DFT results

## B1 C3 Mn8 [P422]
GGA-PBEsol results
volume: 8.3 Å³/atom

## Ge7 Si3 [R3m], +0.8% biaxial strain in the (11-20) plane
GGA-PBEsol results
volume: 22.1 Å³/atom

## Al1 Gd3 O1 [P-4m2]
HSE12s results
volume: 22.0 Å³/atom

## Cs4 O7 Rb2 Ti2 [P2_1/c]
r2SCAN meta-GGA results
volume: 23.1 Å³/atom

## Al1 Mo1 Nb1 Ti1 [P4mm]
r2SCAN meta-GGA results
volume: 16.4 Å³/atom

## Al1 F5 Ni1 [Immm]
r2SCAN+U results
volume: 11.3 Å³/atom

## monoclinic NiWO4, -1% biaxial strain in the (001) plane
HSE06 hybrid DFT results
remark: not the ground state
volume: 10.6 Å³/atom
observed: unstrained NiWO4 (P2/c): volume 10.65 Å³/atom (diffraction)

## In1 Sc6 Zn5 [Cmmm]
r2SCAN meta-GGA results
volume: 19.2 Å³/atom

## Cu9 Ni1 Pt2 [Cmmm]
GGA-PBEsol results
volume: 11.9 Å³/atom

## Ba2 In1 Se5 Sm1 [Cmc2_1]
r2SCAN+rVV10 results
volume: 30.1 Å³/atom
observed: volume 29.67 Å³/atom (153 K, diffraction)

## Ge2 Mo1 Si4 Ta2 [C2], at 6 GPa
r2SCAN meta-GGA results
volume: 14.2 Å³/atom

## Al5 As3 P2 [C2]
SOGGA results
volume: 21.7 Å³/atom

## Se1 Te1 Zn2 [Cm]
PET-OMat-S (machine-learned potential) results
volume: 26.6 Å³/atom

## Ir3 La1 Pt2 [P6/mmm]
r2SCAN meta-GGA results
volume: 18.1 Å³/atom

## NaTa(BO3)2 [R-3]
r2SCAN meta-GGA results
volume: 10.9 Å³/atom

## Ir2 Pd1 Y3 [P4/mmm]
r2SCAN meta-GGA results
volume: 20.4 Å³/atom